First-principles data

compound & space group & expt. & theory & volume [Å³/atom] \\
\hline
AlMn2Ge & I4mm & - & HSEsol & 12.8 \\
ScSbTe3 & Pnma & - & r²SCAN+rVV10 & 32.5 \\
AgPd14Ti & P4/mmm & - & r²SCAN & 15.0 \\
AlCdSiN3 & P21 & - & GGA-PBEsol & 11.3 \\
ordered Mg0.4Cd0.2Zn0.4S & I-4m2 & - & r²SCAN & 21.8 \\
TlBaSb & P63mc & - & HSE & 38.9 \\
C9H7NO4Zn & C2/c & volume = 9.34 Å³/atom (293 K, diffraction) & r²SCAN+rVV10 & 8.9 \\
AlGaCu4TiSc & P4/mmm & - & r²SCAN & 13.9 \\
Sn4Ga2Mn6Zr & P6/mmm & - & r²SCAN & 18.0 \\
ordered Ge0.5Si0.5O2 & P3121 & - & r²SCAN & 13.1 \\
AgPd2Ba3 & R-3c & - & r²SCAN & 32.9 \\
Al5Ag13 & Pm & - & r²SCAN & 16.6 \\